Calculated properties

We ran r2SCAN+rVV10 on MgCdZn3S5 in R3m and found that its calculated band gap is 2.19 eV. We ran DFT (r2SCAN) on Mg2AlSbO6 in R3 and found that its elastic constant (C15) is 14.4 GPa. When K2Mg(CO3)2 in R-3m is calculated with B3LYP, the isotropic shear modulus is 28.6 GPa, the isotropic Young's modulus is 72.9 GPa, the isotropic Poisson's ratio is 0.273, the elastic constant C11 is 156 GPa, the elastic constant C12 is 51.8 GPa and the elastic constant C13 is 22.3 GPa. We ran WC on NaAgPbSnCl6 in R3 (remark: doubtful: it includes the strain energy of another functional's geometry) and found that its energy of mixing from Na2PbSnCl6 and Ag2PbSnCl6 in the R3 structure is 4.375 meV/atom. When MgTiNi2Bi2 in I-42d is calculated with DFT (r2SCAN), the field gradient Vzz (Bi) is -9.17 ×10²¹ V/m², the field gradient's asymmetry (Bi) is 0.63, the quadrupole coupling size (Bi) is 93.6 MHz and the highest NQR line (Bi) is 15.1 MHz. We ran DFT (r2SCAN) on Eu3N2Cl in P63/mmc and found that its magnetisation is 2.00 T and its spin polarisation at Fermi level is 100 %. We ran DFT (r2SCAN) on RaHg4 in I4/mmm and found that its states at Fermi level with spin-orbit coupling is 0.39 per eV per atom. When bulk Ag2CdGeS4 (Pna21) is measured, the band gap is 2.32 eV (UV/vis/NIR diffuse reflectance). We ran HSE12 on the (100) face of Ag2CdGeS4 in I-42m (13.9-Å-thick slab) and found that its calculated band gap is 2.00 eV.